{"compound": "m-lanthanum niobate", "method": "HSEsol", "calculated direct gap Eg^dir [eV]": 5.40, "experiment": "optical gap = 4.35 eV (from a fit that allows for excitons, at an unstated temperature, by diffuse reflectance, on a powder)"}
{"compound": "Bi4Po3S3", "space_group": "R3m, No. 160", "method": "HSE06", "calculated direct gap Eg^dir [eV]": 0.53, "calculated Eg (with SOC) [eV]": 0.00}
{"compound": "Fr2(OH)Cl", "space_group": "P21/m, No. 11", "method": "HSE06", "calculated direct gap Eg^dir [eV]": 4.75, "calculated Eg (with SOC) [eV]": 4.40, "calculated direct band gap with SOC [eV]": 4.64}
{"compound": "Cs2LiAmCl6", "space_group": "Fm-3m, No. 225", "method": "HSE06", "calculated direct gap Eg^dir [eV]": 2.98}